Computed values

Formula; Space group; Case; measured; Functional; Result
TlBiSCl2; Pnma; -; -; a fit to the RPA's screening (on r2SCAN's bands); range-separation parameter μ 1.19 Å⁻¹
Mg2ZnN2; I4/mmm; -; -; PBE; enthalpy of formation -0.4 eV atom⁻¹
LiF; P-6m2; -; LiF (Fm-3m): volume 8.17 Å³/atom (diffraction); HSE06; average volume per atom 8 A^3/atom
Mg2MnMoO6; R3; -; -; r2SCAN; "largest local moment 3.95 μ_B; saturation magnetization 0.00 T; FM stabilisation energy against the most favourable competing order -4.3 meV per magnetic atom"
moissanite-6H (SiC); -; (11-20)-plane biaxial strain: +0.8%; unstrained SiC (cubic, F-43m): smallest direct gap 6.0 eV (300 K); HSE06@PBE; calculated lowest direct bandgap 4.139 eV
FeAsP; Pmn21; -; -; r2SCAN; average volume per atom 14 A^3/atom
LiFe2P2; I4/mmm; -; -; r2SCAN; enthalpy of formation -0.5 eV atom⁻¹
BaCaCo2O5; P4/nbm; -; -; r2SCAN+U+rVV10; net magnetic moment μ 0.0 μB per atom